Computed values

HSE06 gives Sr3Co(CN)3 [#176] a calculated band gap of 1.69 eV.

r2SCAN predicts that C15 TaV2 (at p = 2 GPa) has a calculated band gap of 0.00 eV. When TaV2 (C-15, Fd-3m) at ambient pressure is measured, the band gap is 0 eV (a metal, no gap).

r2SCAN predicts that NiAs-type BaO [P63/mmc] has a static dielectric constant κ of 23.4. As measured, BaO (Fm-3m) has a static permittivity of 32.8.

HSE06+D3 gives wurtzite aluminum arsenide [#186] a total magnetic moment per atom of 0.00 μB per atom.

r2SCAN gives AgSe5 [#5] a ΔEf of 0.01 eV atom⁻¹.

PBEsol gives Ca3SbH(BH4)2 [P21] a ΔEf of -0.49 eV atom⁻¹.

r2SCAN predicts that NaLaTi2O6 [R32] has an ion-clamped dielectric constant (r²SCAN) of 5.86.

HSE06 predicts that rhombohedral perovskite BiAlO3 has a ΔEf of -2.08 eV atom⁻¹.

r2SCAN+rVV10 predicts that LiSrP [P63/mmc] has a volumetric mass density of 3.16 g/cc, a formation energy ΔEcp relative to the most competing phases of -72 meV/atom and a cohesive energy per atom of 3.53 eV atom⁻¹.

HSE06 gives K2PtCl6-type rubidium hafnium chloride a calculated direct gap Eg^dir of 5.41 eV.

r2SCAN+U fit to orders gives paramontroseite vanadium dioxide [#62] a magnon bandwidth from energy mapping of 104 meV, a Curie–Weiss temperature ΘCW from exchange parameters fitted to magnetic orderings of 134 K and a spin-wave stiffness constant from a fit to the energies of magnetic configurations of 117 meV Å². As measured, VO2 (rutile, P42/mnm) has a Curie-Weiss temperature of -720 K (magnetic susceptibility).

PET-OMAD-S (machine-learned potential) gives In5AlN6 [#115] ((001) plane strained biaxially by +2.25%, remaining dimensions unchanged) a ΔE vs. the undeformed cell of 13.26 meV/atom and a mean in-plane stress (negative in compression) of 6.187 GPa.

PBEsol gives Na2MgSiS4 [#31] a calculated direct gap Eg^dir of 2.50 eV.

GFN1-xTB (tight binding) gives cubic boron arsenide ([111] axis strained uniaxially by +2.4%) a softest optical mode frequency at q = 0 (negative if unstable) of 668.4 cm⁻¹.

r2SCAN predicts that Cs2C7N10 [#1] has a total magnetic moment per atom of 0.00 μB per atom.

PBEsol predicts that α-quartz silica [#152] ((0001) plane strained biaxially by +1%, remaining dimensions unchanged) has a ΔE vs. the undeformed cell of 0.225 meV/atom and a mean in-plane stress (negative in compression) of 0.781 GPa.

MS2 gives O3-NaRhO2 ((0001) plane strained biaxially by -4.5%) an electron effective mass of 0.74 m_e.

LDA gives ordered MoS0.5SeTe0.5 [#156] a calculated minimum vertical band gap of 0.837 eV.

PET-OMAD-S (machine-learned potential) predicts that Ta2Be [I4/mcm] has a bulk modulus B of 172 GPa.

r2SCAN+rVV10 predicts that NiTi2Te4 [#12] has a volume per atom of 22.8 Å³ per atom.

PET-OMAD-S (machine-learned potential) predicts that body-centered cubic vanadium (at p = 12 GPa) has a C11 of 266.7 GPa, a C12 of 170.6 GPa and a C44 of -7.30 GPa. When V (Im-3m) at ambient pressure is measured, the C11 is 229 GPa (single crystal, 300 K), the C12 is 120 GPa (single crystal, 298 K) and the C44 is 42.6 GPa (single crystal, 300 K).

PBE gives SmIrAl4Si2 [#123] (remark: 4f moments left out) a total magnetic moment per atom of 0.00 μB per atom.

r2SCAN gives UNi2Ge2 [I4/mmm] a volumetric mass density of 10.30 g/cc, a formation energy ΔEcp relative to the most competing phases of 13 meV/atom, a cohesive energy per atom of 5.03 eV atom⁻¹ and a N(EF) of 0.54 per eV per atom.

r2SCAN+D4 gives YCuCl4 [I41/a] a volumetric mass density of 3.73 g/cc.

r2SCAN gives TaGe2 [I4/mmm] (at 9 GPa) a volume per atom of 16.7 Å³ per atom. As measured, TaGe2 (P6222) at ambient pressure has a volume of 15.79 Å³/atom (diffraction).

r2SCAN gives ScHfW6N2 [#99] a volumetric mass density of 15.76 g/cc, a formation energy ΔEcp relative to the most competing phases of 143 meV/atom, a cohesive energy per atom of 7.48 eV atom⁻¹ and a N(EF) of 0.69 per eV per atom.

r2SCAN gives CsSbF6 (cesium hexafluoroantimonate) [#166] a volume per atom of 19.0 Å³ per atom. In the lab, CsSbF6 (R-3) shows a volume of 18.62 Å³/atom (diffraction).

GFN1-xTB (tight binding) gives anatase titanium dioxide (remark: doubtful) a hole effective mass mh* harmonically averaged over directions of 1.206 m_e. In the lab, TiO2 (I41/amd) shows a hole mass of 0.8 m_e (anatase, 298 K).

r2SCAN predicts that AgPN2 [#122] has an electron effective mass of 0.44 m_e.

optB88-vdW predicts that LiZnP [F-43m] has a calculated minimum vertical band gap of 1.304 eV.

r2SCAN+rVV10 gives neutral interstitial boron in BN (boron nitride) [#216] (32-atom supercell, B-rich conditions) an E_f of 12.00 eV.

PET-MAD-S 1.6 (machine-learned potential) gives Hf2CuAl [#225] a volume per atom of 17.6 Å³ per atom.